First-principles data

Crystal	Symmetry	System	Functional	Remark	Result	expt.
fluorite-type NiSi$_{2}$	-	-	HSE12+SOC	without LO-TO splitting	highest Γ-point phonon frequency 343 cm⁻¹	-
HfAg$_{2}$Cs$_{2}$Se$_{3}$S	P1, No. 1	-	MACE-MPA-0 (machine-learned potential)	-	Voigt–Reuss–Hill shear modulus 11.88 GPa; polycrystalline Young's modulus (Hill) 30.04 GPa; highest Gamma-point phonon wavenumber of the calculated cell 325.1 cm⁻¹; E$_{mix}$ (ref. Cs$_{2}$Ag$_{2}$HfSe$_{4}$ and Cs$_{2}$Ag$_{2}$HfS$_{4}$, both C222) 0.558 meV/atom; Poisson's ratio (Hill) 0.264; v$_{L}$ (polycrystal) 2.658 km s⁻¹	-
Ta$_{2}$YLaO$_{8}$	P2, No. 3	+2.4% biaxial strain in the (001) plane	DFT-PBEsol	-	softest optical mode frequency at q = 0 (negative if unstable) 72.54 cm⁻¹; average electronic part of the relative permittivity 4.689; zero-frequency electronic refractive index (directional average) 2.165	-
Cu2GaAlSe4	I-4	-	DFT-r2SCAN	signs depend on the cell's orientation	SHG coefficient d$_{14}$ -26.6 pm/V; SHG coefficient d$_{31}$ -5.90 pm/V	-
K2NiF4-type TiSr$_{2}$O$_{4}$	-	+1% biaxial strain in the (110) plane	DFT-PBEsol	-	softest optical mode frequency at q = 0 (negative if unstable) 104.2 cm⁻¹; lattice thermal conductivity (κ$_{xx}$ + κ$_{yy}$ + κ$_{zz}$)/3 at 300 K 4.837 W m⁻¹ K⁻¹; phonon thermal conductivity κ$_{ph}$ in the plane normal to c at 300 K 5.380 W m⁻¹ K⁻¹; lattice thermal conductivity parallel to c (300 K) 3.749 W m⁻¹ K⁻¹; mean κ$_{lat}$ of the monoisotopic crystal at T = 300 K 4.850 W m⁻¹ K⁻¹	TiSr2O4 (I4/mmm): thermal conductivity 2.9 W/(m K) (film, 200 nm, along c, 295 K, time-domain thermoreflectance)
BaBe$_{2}$P$_{2}$O$_{8}$	P$\bar{3}$m1, No. 164	-	r2SCAN shifted to the HSE06 gap	-	static refractive index n(0) 1.59; ion-clamped dielectric constant 2.52; optical constant n at 589 nm 1.60; birefringence in the long-wavelength limit 0.013; birefringence at a wavelength of 589 nm 0.013; Abbe coefficient 85	BaBe2P2O8 (minjiangite, P6/mmm): refractive index 1.587 (single crystal, at 589 nm, in the basal plane)
Ir$_{5}$CrV$_{2}$	Pbam, No. 55	-	DFT-r2SCAN	-	magnetic moment per atom 0.00 μB/atom	-
Ta3Nb2W	P21/m	-	DFT-r2SCAN	-	resistivity × MFP, worst axis 10.3 ×10⁻¹⁶ Ω m²	-
In$_{3}$Pd$_{4}$Zr$_{2}$	P$\bar{3}$m1, No. 164	-	DFT-r2SCAN	-	density of states at the Fermi energy 0.47 per eV per atom	-
CrBa$_{3}$N$_{4}$	Pbca, No. 61	-	r2SCAN shifted to the HSE06 gap	-	computed excess of the optical onset over the energy gap 0.10 eV; threshold energy for direct absorption of 10 per micrometer 2.69 eV; α$_{dir}$(589 nm) 0.00 per μm; photovoltaic efficiency limit of a 0.5 μm film from direct optical transitions 14.0 %	-
Bi$_{2}$Pd$_{3}$Se$_{2}$	I2$_{1}$3, No. 199	-	DFT-r2SCAN	-	imaginary part of the dielectric constant due to interband transitions at 0.5 eV 48; imaginary part of the dielectric constant due to interband transitions at 0.75 eV 47; imaginary part of the dielectric constant due to interband transitions at 1 eV 40; imaginary part of the dielectric constant due to interband transitions at 1.25 eV 28; imaginary part of the dielectric constant due to interband transitions at 1.5 eV 21; imaginary part of the dielectric constant due to interband transitions at 2 eV 17	-
Cs2IrCl2Br4	I4/mmm	-	LAK	-	largest single-site spin moment (m$_{max}$) 0.736 μ_B	-